Calculated properties

Within r2SCAN meta-GGA, Rh2RuZrB in P4/mmm, tetragonal is found to have a volume of 13.8 Å³ per atom.

Within r2SCAN meta-GGA, rocksalt BiSc is found to have a volume of 27.1 Å³ per atom.

Within HSE06+D3(BJ), Sb3AsS2Se4 in Cm is found to have a volume of 23.7 Å³ per atom.

Ga2AuLa in R-3m, rhombohedral (under biaxial strain of -1.5% in the (0001) plane) was studied in GGA-PBEsol, where its volume equals 21.2 Å³ per atom.

VTiMnO4 in Cm, monoclinic (under biaxial strain of -0.8% in the (010) plane) was studied in MACE-MPA-0 (machine-learned potential), where its volume equals 11.2 Å³ per atom.

AlGaSTeSe in P1, triclinic (under biaxial strain of -1.5% in the (100) plane) was studied in GGA-PBEsol, where its volume equals 25.3 Å³ per atom.

Within r2SCAN meta-GGA, Y5Ge2O12 in C2/m, monoclinic is found to have a volume of 12.7 Å³ per atom.

In3Rh2Ti3 in P-62m, hexagonal was studied in SevenNet-0 (machine-learned potential), where its volume equals 18.0 Å³ per atom.

Within r²SCAN+rVV10, PdCa3Sr in Pmn2_1, orthorhombic is found to have a volume of 38.3 Å³ per atom.

Within GGA-PBEsol, VB in I4_1/amd, tetragonal is found to have a volume of 8.8 Å³ per atom. As measured, VB (Cmcm) has a volume of 9.16 Å³/atom (295 K, diffraction).

YCsSeTe in R3m, rhombohedral was studied in MS-B86bl, where its volume equals 37.3 Å³ per atom.

Within DFT-LDA, PbS in R3m, rhombohedral is found to have a volume of 30.5 Å³ per atom. Experimentally, PbS (Fm-3m) has a volume of 25.91 Å³/atom (150 K, diffraction).

Rh6NiV5 in Immm, orthorhombic was studied in r2SCAN meta-GGA, where its volume equals 13.2 Å³ per atom.

TaTiB2 in I4_1md, tetragonal was studied in r2SCAN meta-GGA, where its volume equals 10.9 Å³ per atom.

Within r2SCAN meta-GGA, Si2CGe in P-4m2, tetragonal is found to have a volume of 15.1 Å³ per atom.

ZnV4C2As in P-6m2, hexagonal (uniaxially strained by -0.75% along [11-20]) was studied in r2SCAN meta-GGA, where its volume equals 11.8 Å³ per atom.

Within r2SCAN meta-GGA, Mn4WSc in F-43m, cubic is found to have a volume of 14.8 Å³ per atom.

Hf11ZrFe2Ni2 in Amm2 was studied in PET-OMat-S (machine-learned potential), where its volume equals 18.9 Å³ per atom.

Within r²SCAN+D3(BJ), Au2N2C2SO in Pm, monoclinic is found to have a volume of 17.6 Å³ per atom.

Ga2AgPd2Sc in P-3m1, trigonal was studied in GGA-PBEsol, where its volume equals 16.0 Å³ per atom.

AlGaHgTe4 in I-4, tetragonal was studied in rMS-RPBEl, where its volume equals 33.7 Å³ per atom.

Within HSE06 hybrid DFT, Zr2SnO5 in Cmmm is found to have a volume of 14.0 Å³ per atom.

Within PET-OMat-S (machine-learned potential), Al2LaBaO6 in P4/mmm, tetragonal is found to have a volume of 11.7 Å³ per atom.

Within r2SCAN meta-GGA, InKSTe in Cc, monoclinic is found to have a volume of 34.4 Å³ per atom.

Mn7CaBa16I48 in P-1, triclinic was studied in r²SCAN+U+rVV10, where its volume equals 40.2 Å³ per atom.

PdCuZn2 in Fm-3m was studied in rSCAN, where its volume equals 13.3 Å³ per atom.

Within HSE06+D3(BJ), Hf2Ti2SSe7 in P3m1 is found to have a volume of 21.7 Å³ per atom.

Within r²SCAN+rVV10, ZnCdTeSe in R3m, rhombohedral is found to have a volume of 28.2 Å³ per atom.

Within r²SCAN+rVV10, CuGeAsTe in Pmn21 is found to have a volume of 24.0 Å³ per atom.

Within HSE06 hybrid DFT, rutile IrO2 is found to have a volume of 10.6 Å³ per atom. Measurements on it find a volume of 10.68 Å³/atom (diffraction).

UCaRb2S4 in P2/m, monoclinic was studied in r²SCAN+rVV10, where its volume equals 27.8 Å³ per atom.

BiSn2Mg8 in C2/m, monoclinic was studied in r2SCAN meta-GGA, where its volume equals 23.7 Å³ per atom.